First-principles data

Q: What does r²SCAN give for SrCdTe2O6 (space group No. 1)?
A: The average volume per atom is 16.0 Å3/atom.

Q: What does GGA-PBE give for LaTe2 (lanthanum ditelluride) (space group No. 129)?
A: The magnetic moment is 0.00 μB/atom.

Q: What does r²SCAN give for Ac2Ti3O9 (actinium titanium oxide) (space group No. 65)?
A: The mass density is 6.80 g/cc, the decomposition energy (negative if stable) is 24 meV per atom and the cohesive energy is 6.89 eV/atom.

Q: What does optB86b-vdW give for Ta2TeSe3 (space group No. 186)?
A: The mass density is 8.76 g/cc and the electronic DOS g(E_F) is 1.008 per eV per atom.

Q: What does r²SCAN give for MnFe2As3 (space group P63/mmc)?
A: The maximum on-site magnetic moment is 3.24 Bohr magnetons, the magnetization is 0.00 T, the modulus of the electron spin polarization P(E_F) is 0.0 % and the energetic preference for ferromagnetism over the lowest-lying alternative ordering is -54.9 meV per magnetic atom.

Q: What does PBEsol, quasi-harmonic to first order give for intermetallic PrPd2Hg4Tl3 (space group No. 139)?
A: The orientationally averaged linear TEC α at T = 300 K (GGA-PBEsol) is 18.3 10⁻⁶/K, the average Grüneisen parameter at 300 K (PBEsol) is 2.10 and the thermal pressure coefficient αK_T at 300 K (PBEsol) is 3.67 MPa/K.

Q: What does r²SCAN give for LaCuOTe (lanthanum copper oxytelluride) (space group No. 129)?
A: The average volume per atom is 20.5 Å3/atom.

Task: estimate the GGA-PBE result for LiBH4 (lithium tetrahydroborate) (space group No. 160).
Answer: heat of formation -0.32 eV/atom
Measurements on LiBH4 (Pnma) find a formation enthalpy of -190.8 kJ/mol (298 K).

Task: estimate the r²SCAN result for intermetallic Mg2In (space group No. 62).
Answer: planar-surface α_s 15 %, Q_LSP (−ε′/ε″) at 250 nm 4.85, R(250 nm) 86 %, visible light transmittance of a film 10 nm thick 17 % and reflectance difference between polarizations at 250 nm 1 points

Task: estimate the r²SCAN result for NbCoB2 (niobium cobalt boride) (space group No. 62).
Answer: average volume per atom 9.5 Å3/atom
In the lab, it shows a volume of 9.72 Å³/atom (diffraction).

Task: estimate the GGA-PBE result for the (331) surface of intermetallic SrLaIr (space group No. 216).
Answer: surface energy 0.55 J/m^2

Q: What does GGA-PBEsol give for MoAl5 (space group P6322)?
A: The DOS within ~0.4 eV of E_F is 0.200 states/eV per atom, the G_H is 100.0 GPa, the Hill-averaged Young's modulus is 237.7 GPa, the single-crystal elastic constant C11 is 244.7 GPa, the single-crystal elastic constant C12 is 64.97 GPa and the single-crystal elastic constant C13 is 60.47 GPa.

Q: What does r²SCAN give for Ta4NiBeH (tantalum nickel beryllium hydride) (space group No. 23)?
A: The heat of formation is -0.21 eV/atom.

Q: What does GGA-PBEsol give for AlB2-type niobium diboride (at 2 GPa)?
A: The DOS within ~0.2 eV of E_F is 0.333 states/eV per atom, the mean magnitude of the group velocity on the Fermi surface is 8.345 10⁵ m/s, the G_H is 224.4 GPa, the Hill-averaged Young's modulus is 542.7 GPa, the single-crystal elastic constant C11 is 632.5 GPa and the single-crystal elastic constant C12 is 128.2 GPa.
Measurements on NbB2 (P6/mmm) at ambient pressure find a Young's modulus of 637 GPa (298 K).

Task: estimate the r²SCAN result for KCu2Te2 (potassium copper telluride) (space group No. 139).
Answer: mass density 5.42 g/cc, decomposition energy (negative if stable) -7 meV per atom, cohesive energy 3.14 eV/atom and electronic DOS g(E_F) 0.34 per eV per atom

Task: estimate the GGA-PBEsol result for Ga3NP2 (space group P3m1) (remark: without LO-TO splitting).
Answer: highest optical phonon frequency at Γ 570 cm^-1

Q: What does GGA-PBEsol give for beta-AgI (space group P63mc)?
A: The average volume per atom is 33.5 Å3/atom.
Measurements on it find a volume of 34.03 Å³/atom (diffraction).

Task: estimate the r²SCAN result for LiCuFe2S4 (lithium copper iron sulfide) (space group No. 82).
Answer: average volume per atom 18.7 Å3/atom

Q: What does GGA-PBEsol give for Al3NAs2 (space group No. 119)?
A: The Debye characteristic temperature from elastic data is 444.3 K.

Task: estimate the r²SCAN result for HfSiC2 (space group No. 160) (-2.4% biaxial strain in the (0001) plane) (remark: doubtful).
Answer: conduction-band effective mass 0.63 m₀

Task: estimate the r2SCAN+rVV10 result for LiAgI2 (lithium silver iodide) (space group No. 33).
Answer: incompressibility 22 GPa

Q: What does r²SCAN give for SrMgCd3 (space group I-4m2)?
A: The planar-surface α_s is 26 %, the Q_LSP (−ε′/ε″) at 300 nm is 1.13, the R(300 nm) is 60 % and the visible light transmittance of a film 10 nm thick is 43 %.

Task: estimate the r²SCAN result for Hf2Zr3N6 (hafnium zirconium nitride) (space group No. 12).
Answer: mass density 8.51 g/cc, decomposition energy (negative if stable) 36 meV per atom, cohesive energy 7.17 eV/atom and electronic DOS g(E_F) 0.24 per eV per atom

Task: estimate the r²SCAN result for KNbMoO6 (potassium niobium molybdenum oxide) (space group No. 11).
Answer: magnetic moment 0.00 μB/atom

Q: What does r2SCAN, of the electrons alone, at long wavelengths give for BaGeTeO6 (space group No. 149)?
A: The optical index n is 1.801 and the n_max − n_min is 0.113.

Task: estimate the r²SCAN result for AuCu3-type Ga3Sc (-2.25% biaxial strain in the (111) plane, other dimensions held).
Answer: minimum optical phonon frequency ω_min at the Γ point (imaginary modes negative) 134.9 cm^-1

Task: estimate the r²SCAN result for KAt (potassium astatide) (space group No. 221).
Answer: mass density 4.81 g/cc and decomposition energy (negative if stable) 53 meV per atom

Task: estimate the r²SCAN result for CsBiF6 (space group R-3).
Answer: average volume per atom 18.7 Å3/atom
Experiment gives it a volume of 18.78 Å³/atom (diffraction).

Q: What does r²SCAN give for Ca2LaRuO6 (calcium lanthanum ruthenium oxide) (space group No. 4)?
A: The mass density is 5.22 g/cc, the decomposition energy (negative if stable) is -21 meV per atom and the cohesive energy is 5.86 eV/atom.

Q: What does r²SCAN give for A15 IrMo3?
A: The average volume per atom is 15.3 Å3/atom.

Q: What does HSE give for SnS2 (tin(IV) sulfide) (space group No. 165)?
A: The calculated VBM–CBM gap is 2.36 eV.
Experimentally, SnS2 (2H polytype, hexagonal layered, P-3m1) has a band gap of 2.25 eV (single crystal, 300 K, FTIR optical absorption).

Task: estimate the r²SCAN result for KMnP (potassium manganese phosphide) (space group No. 129).
Answer: average volume per atom 22.8 Å3/atom
Experimentally, it has a volume of 23.36 Å³/atom (diffraction).